When FrRb4F5 (C2/m) is calculated with hybrid DFT (HSE06), the calculated band gap is 7.2 eV.
When YAl2CmO6 (Imm2) is calculated with DFT (r2SCAN), the electron density of states mass is 1.9 m_e, the effective density of conduction states at 300 K is 6.8e+19 per cm³, the distance to the next conduction band of its spin is 0.20 eV, the distance to the conduction bottom of the other spin is 0.08 eV, the hole mass is 1.7 m_e and the hole density of states mass is 1.0 m_e.
We ran r2SCAN+SOC on n-type carriers in C6H4BaN2O5 (P-1) (remark: The electrons are so heavy that they may hop rather than move in bands, which the calculation assumes) and found that its Seebeck coefficient at 600 K (doping 1e+18 per cm³) is -767 μV/K, its Seebeck coefficient at 600 K (doping 1e+19 per cm³) is -569 μV/K, its Seebeck coefficient at 600 K (doping 1e+20 per cm³) is -370 μV/K and its Seebeck coefficient at 600 K (doping 1e+21 per cm³) is -172 μV/K.
When CdSb4Te7 (P-3m1) is calculated with r2SCAN+D4, the energy of formation is -0.2 eV/atom.
When LiPd2Be15 (P3m1) is calculated with DFT (r2SCAN), the volume is 9 Å³/atom.
We ran r2SCAN+rVV10 on USn2S5 (C2/c) and found that its field gradient Vzz (Sn) is 2.30 ×10²¹ V/m² and its field gradient's asymmetry (Sn) is 0.99.
When Zn3TeO6 (trizinc tellurate) (R3) is calculated with DFT (r2SCAN) (remark: signs depend on the cell's orientation), the second-harmonic coefficient (d11) is -1.96 pm/V, the second-harmonic coefficient (d33) is 1.04 pm/V, the second-harmonic coefficient (d31) is 0.79 pm/V and the second-harmonic coefficient (d22) is -0.28 pm/V.
When Mg4ZnCdS6 (C2/m) (at 20 GPa) is calculated with DFT-PBEsol, the static permittivity is 13.
When Ag12Sn3Sb (Fmm2) is calculated with DFT-PBEsol, the density of states within about 0.4 eV of the Fermi level is 0.252 states/eV per atom and the energy of mixing from Ag3Sn and Ag3Sb in the Pmmn structure is -1.405 meV/atom.
We ran DFT (r2SCAN) on the (20-1) surface of Tm2Mo2C3 (C2/m) (ending in half a plane of C over Tm) and found that its outer atoms move out from slab middle (C) is -2.26 Å.
We ran DFT (r2SCAN) on Tl2Sn2Si2O7 (P-3m1) and found that its gap slope with pressure is -33.5 meV/GPa, its calculated gap slope with log volume is 1.45 eV and its hydrostatic bulk modulus is 43.3 GPa.
When NdIn3Al8Sb12 (P1) is calculated with HSEsol, the density is 4.81 g/cm³ and the energy above competing phases is 90 meV/atom.
When n-type carriers in ZnGa2Te3Se (P1) is calculated with r2SCAN+SOC, the Seebeck coefficient at 600 K (doping 1e+18 per cm³) is -427 μV/K, the Seebeck coefficient at 600 K (doping 1e+19 per cm³) is -242 μV/K, the Seebeck coefficient at 600 K (doping 1e+20 per cm³) is -134 μV/K and the Seebeck coefficient at 600 K (doping 1e+21 per cm³) is -71 μV/K.
When n-type carriers in LuNbO4 (lutetium orthoniobate) (C2/m) is calculated with HSE06+SOC, the Seebeck coefficient at 900 K (doping 1e+18 per cm³) is -675 μV/K, the Seebeck coefficient at 900 K (doping 1e+19 per cm³) is -477 μV/K, the Seebeck coefficient at 900 K (doping 1e+20 per cm³) is -281 μV/K and the Seebeck coefficient at 900 K (doping 1e+21 per cm³) is -104 μV/K.
When Ti4TaNi5Sn5 (R3m) is calculated with DFT (r2SCAN), the electrons per atom (filled shells, Ti 3d) is 2.9, the band centre from the Fermi level (filled shells, Ti 3d) is -2.36 eV, the electrons per atom (filled shells, Ta 5d) is 4.0, the band centre from the Fermi level (filled shells, Ta 5d) is -3.23 eV, the electrons per atom (filled shells, Ni 3d) is 8.8 and the band centre from the Fermi level (filled shells, Ni 3d) is -3.06 eV.
We ran r2SCAN with HSE06 band edges on NbSi2 on an AlN(0001) substrate (remark: this method failed its lab check) and found that its electron barrier is 2.66 eV and its hole barrier is 2.95 eV.
When IrSbP (P2_1/c) (+1.6% biaxial strain in the (001) plane) is calculated with mBJ, the mean electron mass is 0.44 m_e.
When V6Cr5Ga (Immm) is calculated with HISS, the density of states within about 0.4 eV of the Fermi level is 0.612 states/eV per atom.
When Cs3Sc2Br9 (P63/mmc) is calculated with r2SCAN+rVV10, the field gradient Vzz (Sc) is 0.66 ×10²¹ V/m², the field gradient's asymmetry (Sc) is 0.00, the quadrupole coupling size (Sc) is 3.50 MHz and the highest NQR line (Sc) is 0.750 MHz.
When Ni2Pd5Sb (I4/mmm) (double counting: fixed, bands: r2scan, kelvin: 600) is calculated with r2SCAN+DMFT at 600 K with a fixed double counting, the magnetic ions' share of the states at the poorer edge of the gap by DMFT, taken as 0 if there is no gap or a wide band sets it is 0.00 %.
We ran DFT (r2SCAN) on KGaO2 (potassium metagallate) (Pbca) and found that its electrons per atom (filled shells, K 3p) is 5.9, its band centre from the valence band top (filled shells, K 3p) is -11.61 eV, its electrons per atom (filled shells, Ga 4s) is 0.5, its band centre from the valence band top (filled shells, Ga 4s) is -4.91 eV, its electrons per atom (filled shells, Ga 4p) is 0.9 and its band centre from the valence band top (filled shells, Ga 4p) is -2.58 eV.
We ran DFT (r2SCAN) on a substitutional Ga impurity at the Zn site (next to 7 Ag, 2 Au and 3 Zn) in Au2Ag5Zn4 (C2/m) (1 in 12) and found that its substitution energy is 0.2 eV.
We ran r2SCANh on a neutral La vacancy in LaPO4 (P21/c) (24-atom cell) and found that its calculated widest gap near the Fermi level is 4.924 eV, its calculated gap between filled and empty levels is 0.675 eV, its net spin moment of the cell is 3 μB and its largest spin moment on one atom is 0.506 μB. As measured, undoped LaPO4 (P21/c) has an optical gap of 8.0 eV (host exciton creation energy near 10 K).
We ran r2SCAN+rVV10 on Ba(O2)2 (barium superoxide) (P6_3/mmc) and found that its net moment is 0.4 μB/atom.